Computed values

compound  space group  case  theory  remark  result  experimental value
sodium iodide  R-3m  -  r²SCAN+rVV10  -  formation energy from the elements -1.46 eV per atom  NaI (Fm-3m): formation enthalpy -287.9 kJ/mol (298 K, thermochemical table)
Sc3PO7  R3m  -  DFT (PBEsol)  doubtful  me* 5.66 m_e  -
Ga4Ba  I4/mmm  -  r2SCAN meta-GGA  -  net magnetization 0.00 μB per atom  -
β-sodium azide  -  +3% uniaxial strain along [11-20], other dimensions held  r2SCAN meta-GGA  -  calculated band gap Eg 4.43 eV  -
KMnSb  Cmcm  -  r²SCAN+rVV10  -  net magnetization 0.00 μB per atom  -
lithium zirconium nitride  P-3m1  -  DFT (PBEsol)  -  lowest zone-centre optic mode frequency (negative when imaginary) 213.0 1/cm; lattice thermal conductivity (κxx + κyy + κzz)/3 at room temperature 13.43 W/m·K; phonon thermal conductivity κph in the plane normal to c at room temperature 16.45 W/m·K; lattice thermal conductivity κL along c at room temperature 7.409 W/m·K; directionally averaged lattice thermal conductivity at room temperature without isotope scattering 13.79 W/m·K  -
Sn6FeZnO8  F-43m  -  r²SCAN+rVV10  -  calculated smallest direct band-gap energy Eg,dir 2.08 eV  -
Cd2AsCl2  C2/m  -  r²SCAN+rVV10  -  density ρ 4.82 g/cm³; decomposition energy (negative if stable) 41 meV/atom; cohesion energy 2.54 eV per atom  -
Ti6CuZn2  I4/mmm  -  DFT (PBEsol)  -  density ρ 5.77 g/cm³; electronic DOS g(EF) 0.89 per eV per atom  -
CrB-type nickel monoboride  -  at 6 GPa  DFT (PBEsol)  -  electron-phonon mass enhancement parameter λ 0.219; electronic mean free path ℓ at room temperature 12.36 nm  -
VCdRbSe4  I-4  element: Rb  a learned potential, harmonic, on a structure that the potential relaxed and DFT didn't  -  lowest Γ-point optical phonon frequency from a machine-learned potential (negative if imaginary) 27 1/cm; maximum phonon frequency at Γ from a machine-learned interatomic potential (no NAC) 358 1/cm; phonon ω_min over cell-doubling q (ML potential, < 0 if imaginary) 19 1/cm; wavenumber of the largest imaginary mode from a machine-learned force field (written as negative, 0 if absent) 0 1/cm; maximum phonon frequency (machine-learning potential) 371 1/cm; average phonon frequency from a machine-learning interatomic potential 138 1/cm  -
Na2HgSe2  I4/mmm  -  HSE06@PBE  -  calculated band gap Eg 1.88 eV  -
CsCl-type RhGd  -  -  DFT (PBE)  -  density ρ 10.41 g/cm³; cohesion energy 5.47 eV per atom; electronic DOS g(EF) 0.57 per eV per atom  -
Fe2PbO4  I-4  -  r²SCAN+U  -  calculated band gap Eg 2.73 eV  -
GaCu2Ca2  Immm  -  PBEsol with the coupling to phonons  -  γ 6.77 mJ/(mol K²)  -
Fe2O4B  P21/c  -  r²SCAN+U  -  largest atomic magnetic moment 3.95 Bohr magnetons; saturation magnetic polarisation Js 0.00 T; min(E_non-FM) − EFM -45 meV per magnetic atom  -
beta-molybdenum monoboride  Cmcm  -  r2SCAN meta-GGA  without LO-TO splitting  maximum zone-center phonon frequency (no LO-TO splitting) 696 1/cm  -
SnPdLi2  Fm-3m  -  r2SCAN meta-GGA  -  width of the photon-energy interval showing hyperbolic behaviour 0.00 eV; chroma 8; L* colour parameter 76; CIE a* 5; b* (yellowness/blueness) -6; lowest plasma energy ħω_p over all polarisations 7.62 eV  -
BeThSi  P63/mmc  -  r2SCAN meta-GGA  -  formation energy from the elements -0.69 eV per atom  -
InNaS2  R-3m  -  DFT (PBEsol)  -  Voigt–Reuss–Hill shear modulus 31.03 GPa; Young's modulus E in the Hill approximation 77.49 GPa; elastic stiffness constant C11 108.8 GPa; elastic stiffness constant C12 36.90 GPa; elastic stiffness constant C13 26.47 GPa  -
quadruple perovskite Cr4Cu3CeO12  -  -  r²SCAN+U  -  density ρ 6.23 g/cm³; decomposition energy (negative if stable) 1 meV/atom; electronic DOS g(EF) 0.12 per eV per atom  -
praseodymium oxybromide  P4/nmm  -  DFT (PBE)  4f moments left out  net magnetization 0.00 μB per atom  -
RbAgLa2Se4  R-3m  -  r²SCAN+rVV10  -  average volume per atom 29.5 Å³ per atom  -
ruthenium dioxide  P42/mnm  -  DFT-LDA  -  average volume per atom 10.1 Å³ per atom  volume 10.46 Å³/atom (diffraction)
impurity atom of carbon in the Al8Ga28N36 lattice  -  -  HSE06 level and multiphonon plus radiative capture, with detailed balance  -  temperature of the DLTS peak 488 K  -
InY3Sb4O16  P2/c  -  HSE06 hybrid DFT  -  net magnetization 0.00 μB per atom  -
Lu2KF7  Cmmm  -  r2SCAN meta-GGA  -  formation energy from the elements -4.13 eV per atom  -
CaPoO3  R-3  -  r2SCAN meta-GGA  -  formation energy from the elements -2.00 eV per atom  -
lead iodide  Pnnm  -  r2SCAN meta-GGA  -  ion-clamped dielectric constant 6.00  PbI2 (2H, P-3m1): electronic permittivity 5.9 (along c)
Al2Pb2Ba2O7  P-3m1  -  a calculation of effective masses (r²SCAN on HSE06's structure, without spin-orbit coupling)  -  smallest principal effective mass of holes 1.98 m_e; highest hole effective mass in any crystal direction 4.22 m_e; VB1–VB2 splitting at the VBM 0.31 eV; smallest splitting between the lowest and next conduction bands near the conduction band minimum 1.69 eV; closest approach in energy of the top valence band to the next lower band around the VBM 0.15 eV  -
ordered Sn0.5Ge0.5Te  Cm  start: r²SCAN  GW (G0W0 from r²SCAN)  -  calculated band gap Eg 0.67 eV  -
rock-salt TiC  Fm-3m  +2.25% shear strain between [110] and [001]  MEAM (force field)  -  lowest zone-centre optic mode frequency (negative when imaginary) 687.6 1/cm  -